tetragonal Y₂PdCu (P4/mmm, No. 123) by r²SCAN -> energy above the hull (EAH) 41 meV/atom, energy of cohesion 4.61 eV per atom, density of states at the Fermi energy 0.69 per eV per atom, unenhanced Sommerfeld coefficient γ 6.56 mJ/(mol K²), density 6.84 g/cm3
trigonal La₂GaSiBr₂ (P3m1, No. 156) by r²SCAN+rVV10 -> energy above the hull (EAH) 5 meV/atom, energy of cohesion 4.71 eV per atom, density of states at the Fermi energy 0.22 per eV per atom, unenhanced Sommerfeld coefficient γ 3.12 mJ/(mol K²), density 5.28 g/cm3
monoclinic Nb₂WTe₆ (C2/m, No. 12) by r²SCAN+rVV10 -> energy above the hull (EAH) 44 meV/atom, energy of cohesion 4.47 eV per atom, density of states at the Fermi energy 0.30 per eV per atom, unenhanced Sommerfeld coefficient γ 6.39 mJ/(mol K²), density 7.80 g/cm3, ΔH_f (incl. SOC) -0.350 eV per atom
monoclinic Cr₂V₄S₉ (C2/c, No. 15) by r²SCAN -> energy above the hull (EAH) 37 meV/atom, energy of cohesion 4.62 eV per atom, density of states at the Fermi energy 0.40 per eV per atom, unenhanced Sommerfeld coefficient γ 14.1 mJ/(mol K²), density 3.83 g/cm3
hexagonal PaNiAs (P6̄m2, No. 187) by r²SCAN -> energy above the hull (EAH) 0.0 meV/atom, energy of cohesion 5.56 eV per atom, density of states at the Fermi energy 0.19 per eV per atom, unenhanced Sommerfeld coefficient γ 1.32 mJ/(mol K²), density 11.21 g/cm3, ΔH_f (incl. SOC) -0.947 eV per atom
orthorhombic Y₆Ni₂Pd (Immm, No. 71) by r²SCAN -> energy above the hull (EAH) 24 meV/atom, energy of cohesion 4.60 eV per atom, density of states at the Fermi energy 0.83 per eV per atom, unenhanced Sommerfeld coefficient γ 17.64 mJ/(mol K²), density 5.77 g/cm3
orthorhombic Ca₅Ga₂ (Ibam, No. 72) by r²SCAN -> energy above the hull (EAH) 28 meV/atom, energy of cohesion 2.64 eV per atom, density of states at the Fermi energy 0.22 per eV per atom, unenhanced Sommerfeld coefficient γ 3.57 mJ/(mol K²), density 2.68 g/cm3
tetragonal MgNiPt₂ (I4/mmm, No. 139) by r²SCAN -> energy above the hull (EAH) 46 meV/atom, energy of cohesion 4.93 eV per atom, density of states at the Fermi energy 0.63 per eV per atom, unenhanced Sommerfeld coefficient γ 5.88 mJ/(mol K²), density 13.79 g/cm3, ΔH_f (incl. SOC) -0.474 eV per atom
orthorhombic TaW₆Mo₅ (Immm, No. 71) by r²SCAN -> energy above the hull (EAH) 21 meV/atom, energy of cohesion 7.03 eV per atom, density of states at the Fermi energy 0.41 per eV per atom, unenhanced Sommerfeld coefficient γ 11.5 mJ/(mol K²), density 15.32 g/cm3, ΔH_f (incl. SOC) -0.030 eV per atom
tetragonal USbTe (P4/nmm, No. 129) by r²SCAN+rVV10 -> energy above the hull (EAH) 0.0 meV/atom, energy of cohesion 4.69 eV per atom, density of states at the Fermi energy 0.63 per eV per atom, unenhanced Sommerfeld coefficient γ 4.44 mJ/(mol K²), density 9.36 g/cm3, ΔH_f (incl. SOC) -0.900 eV per atom; vs lab value: Sommerfeld coefficient = 39.9 mJ/(mol K²) (from the heat capacity, on a single crystal)
rhombohedral Sr₂Au₆AlSi (R3̄m, No. 166) by r²SCAN -> energy above the hull (EAH) 72 meV/atom, energy of cohesion 3.81 eV per atom, density of states at the Fermi energy 0.32 per eV per atom, unenhanced Sommerfeld coefficient γ 7.4 mJ/(mol K²), density 10.32 g/cm3, ΔH_f (incl. SOC) -0.582 eV per atom
Cs3PdPb4 (Pmmn) by r²SCAN -> energy above the hull (EAH) 43 meV/atom, energy of cohesion 2.51 eV per atom, density of states at the Fermi energy 0.28 per eV per atom, unenhanced Sommerfeld coefficient γ 5.36 mJ/(mol K²), density 6.17 g/cm3, ΔH_f (incl. SOC) -0.354 eV per atom
tetragonal YSc₃Mg₄ (P4/mmm, No. 123) by r²SCAN -> energy above the hull (EAH) 12 meV/atom, energy of cohesion 2.93 eV per atom, density of states at the Fermi energy 0.94 per eV per atom, unenhanced Sommerfeld coefficient γ 17.68 mJ/(mol K²), density 2.73 g/cm3
Mg3Ag12Zn (P4/mmm) by r²SCAN -> energy above the hull (EAH) 8 meV/atom, energy of cohesion 2.66 eV per atom, density of states at the Fermi energy 0.25 per eV per atom, unenhanced Sommerfeld coefficient γ 9.6 mJ/(mol K²), density 8.63 g/cm3
tetragonal Ca₂Rh₄PtSb₃ (P4̄m2, No. 115) by r²SCAN -> energy above the hull (EAH) 95 meV/atom, energy of cohesion 4.61 eV per atom, density of states at the Fermi energy 0.76 per eV per atom, unenhanced Sommerfeld coefficient γ 17.9 mJ/(mol K²), density 8.59 g/cm3, ΔH_f (incl. SOC) -0.677 eV per atom
orthorhombic ZrIr₅ (Cmmm, No. 65) by r²SCAN -> energy above the hull (EAH) 63 meV/atom, energy of cohesion 7.36 eV per atom, density of states at the Fermi energy 0.87 per eV per atom, unenhanced Sommerfeld coefficient γ 12.36 mJ/(mol K²), density 19.27 g/cm3, ΔH_f (incl. SOC) -0.469 eV per atom
tetragonal V₂NiPd (P4/mmm, No. 123) by r²SCAN -> energy above the hull (EAH) 64 meV/atom, energy of cohesion 4.70 eV per atom, density of states at the Fermi energy 0.94 per eV per atom, unenhanced Sommerfeld coefficient γ 8.88 mJ/(mol K²), density 8.54 g/cm3
monoclinic MgRh₂Zn₆ (C2/m, No. 12) by r²SCAN -> energy above the hull (EAH) 82 meV/atom, energy of cohesion 2.69 eV per atom, density of states at the Fermi energy 0.31 per eV per atom, unenhanced Sommerfeld coefficient γ 6.66 mJ/(mol K²), density 8.21 g/cm3
cubic Mn₂RuSi (F4̄3m, No. 216) by r²SCAN -> energy above the hull (EAH) 42 meV/atom, energy of cohesion 4.72 eV per atom, density of states at the Fermi energy 0.56 per eV per atom, unenhanced Sommerfeld coefficient γ 5.32 mJ/(mol K²), density 7.81 g/cm3
monoclinic LaAgGa (C2/m, No. 12) by r²SCAN -> energy above the hull (EAH) 31 meV/atom, energy of cohesion 3.75 eV per atom, density of states at the Fermi energy 0.56 per eV per atom, unenhanced Sommerfeld coefficient γ 3.96 mJ/(mol K²), density 7.32 g/cm3
tetragonal La₂Pt₃Ga₄Sn (P4̄m2, No. 115) by r²SCAN -> energy above the hull (EAH) 38 meV/atom, energy of cohesion 4.91 eV per atom, density of states at the Fermi energy 0.50 per eV per atom, unenhanced Sommerfeld coefficient γ 11.7 mJ/(mol K²), density 10.28 g/cm3, ΔH_f (incl. SOC) -0.946 eV per atom
tetragonal SrLaCu₂O₅ (P4/mmm, No. 123) by r²SCAN -> energy above the hull (EAH) 52 meV/atom, energy of cohesion 5.15 eV per atom, density of states at the Fermi energy 0.04 per eV per atom, unenhanced Sommerfeld coefficient γ 0.90 mJ/(mol K²), density 6.31 g/cm3
orthorhombic Ca₂AgCoF₈ (Cmmm, No. 65) by r²SCAN+U -> energy above the hull (EAH) 58 meV/atom, density of states at the Fermi energy 0.14 per eV per atom, unenhanced Sommerfeld coefficient γ 4.0 mJ/(mol K²), density 3.81 g/cm3
Hf3ZrBN3 (Pm-3m) by r²SCAN -> energy above the hull (EAH) 8 meV/atom, energy of cohesion 7.35 eV per atom, density of states at the Fermi energy 0.26 per eV per atom, unenhanced Sommerfeld coefficient γ 4.96 mJ/(mol K²), density 11.53 g/cm3, ΔH_f (incl. SOC) -1.678 eV per atom